AlBPSb in No. 156, on the lattice of GaBPSb by DFT-PBEsol → mean nearest-neighbor separation 2.142 Å, Al-site bond length averaged over the 3 nearest neighbours 2.325 Å
CsAu3 in No. 141, element: Au by r2SCAN, with a core hole → mean Au 4f7/2 BE (with core hole) 84.23 eV, span of 4f7/2 XPS binding energies over all gold sites 0.03 eV
titanium(IV) selenide (TiSe2) in No. 60 by hybrid DFT (HSE06) → calculated minimum vertical band gap 0.609 eV; vs lab value: TiSe2 (P-3c1): band gap = 0.11 eV (film, 2 layers, 10 K, ARPES)
TaNbN in No. 129 by DFT-PBEsol → volume 12.9 Å³ per atom
ordered InP0.25As0.75 in No. 8 by LAK → volume 29.1 Å³ per atom
iridium monophosphide (IrP) in No. 194, no spin by DFT-PBE → bulk modulus B0 224 GPa
BaPt2 in Fd-3m by DFT-PBEsol → formation enthalpy -0.77 eV atom⁻¹
Ba2NiPoO6 in No. 12 by r2SCAN+U → site magnetic moment (max.) 1.65 Bohr magnetons, μ_0M_s 0.00 T, energy of the lowest non-ferromagnetic order relative to the ferromagnetic state -20 meV per magnetic atom
HfOsSi in No. 189 by DFT (r2SCAN) → formation enthalpy -0.89 eV atom⁻¹
scheelite SrWO4 in I41/a by DFT-PBEsol → CBM effective mass 2.92 m_e
trilithium antimonide (Li3Sb) in No. 225, +1% uniaxial strain along [111], other dimensions held by DFT (r2SCAN) → mean nearest-neighbor separation 2.831 Å, minimum first-shell distance around Li 2.830 Å, longest Li–neighbour distance in the first coordination sphere 2.861 Å
WRhCo2 in P4/mmm by DFT (r2SCAN) → magnetic moment 0.25 μB per atom
InB3N4 in No. 215, +1.5% biaxial strain in the (001) plane by HSE06@PBE → calculated band-gap energy 4.39 eV
Sc3AsSe2Cl2 in No. 71 by HSE06+D3 → magnetic moment 0.00 μB per atom
CoTeI in Pmmn by r2SCAN+rVV10 → density 6.61 g/cm^3, formation energy with respect to competing phases 73 meV/atom, cohesive energy per atom 3.13 eV atom⁻¹, D(EF) 0.28 per eV per atom
3C-gallium monophosphide by DFT-PBE → CBM effective mass 0.31 m_e; vs lab value: electron mass = 0.254 m_e
LaCoGeH in No. 129 by DFT (r2SCAN) → formation enthalpy -0.65 eV atom⁻¹
Sm2ThAlC in No. 123 by PET-OMat, quasi-harmonic to first order, on a structure that the potential relaxed and DFT didn't → MLIP-predicted CLTE at T = 300 K, averaged over the three axes 7.1 ppm/°C, linear thermal expansivity α averaged over 300–1000 K with a machine-learned force field 7.6 ppm/°C, αa(300 K) from a machine-learned interatomic potential 12.9 ppm/°C, coefficient of thermal expansion in the b direction at 300 K calculated with a machine learning interatomic potential 12.9 ppm/°C
half-Heusler titanium cobalt antimonide, -1.2% biaxial strain in the (001) plane by DFT-PBEsol → min. optical phonon freq. at Γ (imag. as negative) 233.2 1/cm, average electronic part of the relative permittivity 19.66, average lattice thermal conductivity at 300 K 26.60 W/(m K), κL (⊥ c, 300 K) 27.07 W/(m K), lattice thermal conductivity parallel to c (300 K) 25.65 W/(m K), Tr(κL)/3 at 300 K with zero isotopic mass variance 27.26 W/(m K); vs lab value: TiCoSb (half-Heusler, F-43m): thermal conductivity = 25 W/(m K) (323 K, undoped); unstrained TiCoSb (F-43m): thermal conductivity = 19 W/(m K) (polycrystal, 295 K); unstrained TiCoSb (half-Heusler, F-43m): thermal conductivity = 24 W/(m K) (298 K)
Ba2LuWO6 in R-3m by r2SCAN+U → formation enthalpy -3.17 eV atom⁻¹
NbCo2Ga in No. 123 by DFT-PBEsol → elastic stiffness c13 171.8 GPa, elastic stiffness c33 306.9 GPa, elastic stiffness c44 121.9 GPa, orientationally averaged unscreened plasma frequency 5.316 eV, ab-plane unscreened plasma frequency 5.362 eV, intraband plasma frequency ωp (E ∥ c) 5.224 eV
HfZr2N3 in I4/mmm by DFT (r2SCAN) → density of states N(E) averaged over approximately EF ± 0.2 eV 0.293 states/eV per atom, GH 158.3 GPa, E_Hill 396.4 GPa, elastic stiffness c11 471.6 GPa, elastic stiffness c12 217.1 GPa, elastic stiffness c13 119.3 GPa
rock-salt yttrium(III) nitride in No. 225 by DFT (LDA) (remark: doubtful: the gap is so narrow that the bands may be crossed or inverted) → calculated minimum vertical band gap 0.374 eV; vs lab value: smallest direct gap = 1.45 eV (powder, optical absorption edge)
AuSeCl in No. 11 by HSE06+D3 → calculated Eg^dir 1.66 eV, density 7.59 g/cm^3, formation energy with respect to competing phases 53 meV/atom